KTlZnF6 (P-31c) by r²SCAN -> valence-band hole effective mass within the ab plane 16 m0
Hf2IrAl3 (P63/mmc), Pt substituting for Ir, 1 in 6 by PBEsol -> density of states N(E) averaged over approximately E$_{F}$ ± 0.4 eV 0.819 states/eV per atom
tetragonal GaAgSrGe$_{2}$ (I$\bar{4}$m2, #119) by r²SCAN -> abs. cross section per particle volume (small sphere in water, 400–700 nm) 13 μm²/μm³, abs. cross section per particle volume (small sphere in water, 700–1350 nm) 6.2 μm²/μm³
trigonal Ir$_{2}$HfSc$_{2}$(11$\bar{2}$0) (P$\bar{3}$m1, #164), 4.5 Å thick by optB88-vdW -> calculated electronic band gap 0.00 eV
cubic RuInSr$_{2}$O$_{6}$ (Fm$\bar{3}$m, #225) by HSE06 -> calculated minimum direct band gap 2.78 eV
monoclinic CuYLa$_{2}$O$_{6}$ (P2/m, #10) by MS-PBEl -> calculated electronic band gap 1.02 eV
BaCuScSe3 (Cmcm), electrons by HSE06 + SOC -> Seebeck coefficient α for a doping density of 1e+18/cm³ at 600 K -528 μV K⁻¹, Seebeck coefficient α for a doping density of 1e+19/cm³ at 600 K -332 μV K⁻¹, Seebeck coefficient α for a doping density of 1e+20/cm³ at 600 K -152 μV K⁻¹, Seebeck coefficient α for a doping density of 1e+21/cm³ at 600 K -47 μV K⁻¹
monoclinic Ga$_{3}$Co$_{2}$Ca$_{2}$ (C2/m, #12) by r²SCAN -> mean local plus induced spin moment per Co atom 0.81 Bohr magnetons
tetragonal Zn$_{4}$Au$_{2}$La (P4$_{2}$/mnm, #136) by r²SCAN -> worst-axis resistivity scaling figure of merit ρ$_{0}$ × λ 23.1 ×10⁻¹⁶ Ω m²
delta-Ni$_{3}$Sb by r²SCAN -> V/N 12.5 A^3/atom; vs measured: volume = 13.02 Å³/atom (diffraction)
cubic InP (indium phosphide) (F$\bar{4}$3m, #216), Cl$_{\mathrm{i}}$ migration, zinc-blende, -1 charge state by HSE06 -> E$_{m}$ (3D) 0.91 eV
Y4AgGe2Si3 (R-3m), (0001) surface by r²SCAN -> surface energy σ 1.29 J/m²
CuAu-type GaInAs$_{2}$, Te$_{\mathrm{As}}$-Te$_{\mathrm{As}}$ complex, atomically ordered alloy by HSE06 -> net spin magnetic moment m$_{s}$ at defect charge +2 0 Bohr magnetons
orthorhombic Ni$_{2}$La$_{3}$BaO$_{8}$ (Amm2, #38) by r²SCAN+U -> distance to the convex hull 15 meV atom⁻¹, ρ 6.95 g/cm³
orthorhombic In$_{2}$Ca$_{2}$O$_{5}$ (Ima2, #46) by r²SCAN + SOC -> intrinsic a-axis conductivity per unit relaxation time (σ$_{a}$/τ) at T = 900 K 0.00038 ×10¹⁸ per Ω m s, intrinsic b-axis conductivity per unit relaxation time (σ$_{b}$/τ) at T = 900 K 0.00047 ×10¹⁸ per Ω m s, intrinsic c-axis conductivity per unit relaxation time (σ$_{c}$/τ) at T = 900 K 0.00070 ×10¹⁸ per Ω m s
monoclinic Sc$_{6}$Sb$_{2}$As$_{3}$Te (C2/m, #12), Mössbauer signal from 121Sb nuclei by r²SCAN -> Sb Mössbauer isomer shift with respect to InSb 1.32 mm/s, quadrupole coupling eQV_zz at the Sb site 0.47 mm/s, Sb-site V$_{zz}$ -1.08 ×10²¹ V/m², asymmetry parameter of the electric field gradient at Sb 0.29
BaSrZn2O2Se2 (P3m1), O vacancy, site 1c at 2/3 1/3 0.45 by DD-RSH-CAM (remark: further charges may be stable) -> charge-state transition level (2+/+) referenced to the VBM 2.05 eV, charge-state transition level (2+/+) under the CBM 1.96 eV, charge-state transition level (+/0) referenced to the VBM 2.46 eV, charge-state transition level (+/0) under the CBM 1.55 eV
rhombohedral AlGa$_{4}$P$_{3}$As$_{2}$ (R3m, #160), point defect Si$_{\mathrm{Ga}}$ (site 1 of 4), 1 out of 16 by vdW-DF-cx (remark: doubtful: it includes the strain energy of another functional's geometry) -> substitution energy E$_{sub}$ 1.37 eV
tetragonal SnY$_{2}$ZnN$_{4}$ (I$\bar{4}$2m, #121) by evGW0@PBEsol -> calculated electronic band gap 1.40 eV
hexagonal Al$_{3}$Zr$_{4}$C$_{6}$ (P6$_{3}$/mmc, #194) by r²SCAN -> calculated electronic band gap 0.00 eV
triclinic C$_{15}$H$_{11}$Cl$_{2}$NOS (P$\bar{1}$, #2) by r²SCAN+rVV10 -> ΔE(VB1–VB2) 0.00 eV
orthorhombic PaO$_{2}$Cl (Cmcm, #63) by r²SCAN+rVV10 -> per-atom electron population of the occupied Cl(3p) states 5.3, centroid of the occupied Cl 3p PDOS (E$_{VBM}$ = 0) -1.34 eV
trigonal Zn$_{3}$Hg$_{3}$Se$_{5}$Te (P3m1, #156) by PET-OMAD-S (machine-learned potential) -> lowest zone-centre optic mode frequency (negative when imaginary) 17.55 cm⁻¹
amorphous In16P12Te72 by r²SCAN with HSE06's shift (remark: a learned potential made the glass; this method failed a lab check: Tauc gap, between like materials) -> calculated Tauc gap 0.759 eV